Formula, Symmetry, System, Theory, Remark, Result, experiment
Sr6N3HI2, "P-3m1, No. 164", -, r2SCAN+rVV10, -, V/N 24.2 Å^3/atom, -
YSc3Rh2, "Pmc2_1, No. 26", -, r2SCAN meta-GGA, -, Vzz at the Y nucleus -2.01 ×10²¹ V/m²; EFG asymmetry (Y) 0.76, -
Ag2MgSiTe4, "I-42m, No. 121", -, SevenNet-l3i5 (machine-learned potential), -, min. optical phonon freq. at Γ (imag. as negative) 23.16 cm^-1, -
C54 TiSi2, "Fddd, No. 70", dilute Se impurity, r2SCAN meta-GGA, it replaces Si, solution energy referenced to the solute chemical potential at saturation 1.35 eV; solute misfit volume 3.2 Å³ per solute atom, -
SrAg2RuF8, "P2/m, No. 10", -, r2SCAN meta-GGA, -, effective hole mass along a direction tilted 4° from the c axis 22 m_0, -
Sc4MgIr2Ga, R-3m, -, r2SCAN meta-GGA, -, magnitude of e²qQ/h at the Ga site 3.48 MHz; frequency of the uppermost Ga NQR line 1.74 MHz, -
vertical In2Se3-oct/HfNI heterostructure of monolayers, -, -, HSE06 with r2SCAN's spin-orbit shift, "unreliable, as it has next to no gap", computed band gap Eg of HfNI 1.367 eV; computed band gap Eg of In2Se3-oct 1.504 eV, -
SrFeP, P4/nmm, -, r2SCAN+rVV10, -, magnetization M 0.00 Bohr magnetons per atom, -
Ba3Ga4, "Immm, No. 71", -, r2SCAN meta-GGA, -, shear modulus G 14.2 GPa; E-modulus 36.3 GPa; Poisson coefficient 0.28; mass density 5.01 g/cm³; K 27.0 GPa, -
LuPd5As, "P4/mmm, No. 123", -, r2SCAN meta-GGA, -, Lu 5d electron count per atom (filled states) 2.0; Lu 5d-band center vs. EF (occupied states) -3.24 eV; Lu 4f electron count per atom (filled states) 14; Lu 4f-band center vs. EF (occupied states) -4.59 eV; Pd 4d electron count per atom (filled states) 9.2; Pd 4d-band center vs. EF (occupied states) -3.30 eV, -
CaNi2As2, "P-3m1, No. 164", -, r2SCAN meta-GGA, -, small-sphere absorption in water over the 400–700 nm range 33 μm²/μm³; small-sphere absorption in water over the 700–1350 nm range 8.0 μm²/μm³, -
ZnP2(001) [P4_32_12]/Si2CN4(100) [Aea2] stack, -, -, r2SCAN+rVV10 with HSE06 band edges, -, Ev(ZnP2) - Ev(Si2CN4) 1.43 eV; Ec(ZnP2) - Ec(Si2CN4) -2.21 eV, -
CaIrO4, "P2_1, No. 4", -, r2SCAN meta-GGA, -, Ca root mean square displacement (1D RMSD) at 0 K 0.050 angstrom; Ir root mean square displacement (1D RMSD) at 0 K 0.026 angstrom; O root mean square displacement (1D RMSD) at 0 K 0.056 angstrom, -
TiTe2, "R-3m, No. 166", -, r2SCAN meta-GGA, -, a-axis resistivity at room temperature 62 μΩ cm; electrical resistivity along the c axis at room temperature 900 μΩ cm, "TiTe2 (P-3m1): resistivity = 439 μΩ cm (single crystal, 295 K)"
ordered IrGe0.5Si0.5, "P2_1/c, No. 14", -, r2SCAN meta-GGA, -, real part ε1 of the complex permittivity for 633 nm light 12; imaginary part of the dielectric constant at a wavelength of 633 nm 9.1, -
Hf3Ge3N8, "R-3m, No. 166", -, SevenNet-0 (machine-learned potential), -, polycrystalline shear wave velocity 3.054 km s⁻¹; Debye characteristic temperature from elastic data 447.8 K, -
NaYbS2, "R-3m, No. 166", -, r2SCAN meta-GGA, -, stiffness coefficient c11 107 GPa; stiffness coefficient c12 26.6 GPa; stiffness coefficient c13 26.9 GPa; stiffness coefficient c33 68.4 GPa; stiffness coefficient c44 27.5 GPa; stiffness coefficient c14 6.8 GPa, -
2H-WSe2, "P6_3/mmc, No. 194", Cr_i center, r2SCAN+rVV10 with HSE06 band edges, further charges may be stable, trap level Et − Ev (2+/+) 0.02 eV; trap depth Ec − Et (2+/+) 1.48 eV, -
PbCo2V2O8, I41cd, -, r2SCAN+U, -, Vzz at the Pb nucleus -9.84 ×10²¹ V/m²; EFG asymmetry (Pb) 0.94; Vzz at the Co nucleus 9.99 ×10²¹ V/m²; EFG asymmetry (Co) 0.24; magnitude of e²qQ/h at the Co site 101 MHz; frequency of the uppermost Co NQR line 21.6 MHz, -
BAs0.923N0.077, "F-43m, No. 216", substitutionally disordered alloy, r2SCAN meta-GGA, -, average B–As bond length 2.07 angstrom; average B–N bond length 1.77 angstrom, -
Sc2Cr2C3, "C2/m, No. 12", -, r2SCAN meta-GGA, -, magnitude of e²qQ/h at the Cr site 25.5 MHz; frequency of the uppermost Cr NQR line 12.8 MHz, -
Li2Sr3(100) slab, "P4_2/mnm, No. 136", "outermost layer Sr, subsurface Sr and 2 Li", r2SCAN meta-GGA, -, electron work function 2.68 eV, -
Cu2FeF6, P21/c, -, r2SCAN+U shifted to the HSE06 gap, -, static index of refraction (electronic only) 2.07; optical permittivity ε_opt 4.27; long-wavelength birefringence 0.506; Δn at 589 nm 1.128; photon energy hν at the 1 per micron onset of direct absorption 1.48 eV; computed energy difference ΔE (absorption onset minus band gap) 0.00 eV, -
NaFeO6I, "P312, No. 149", -, DFT (PBEsol), without LO-TO splitting, highest Γ-point phonon frequency 679 cm^-1, -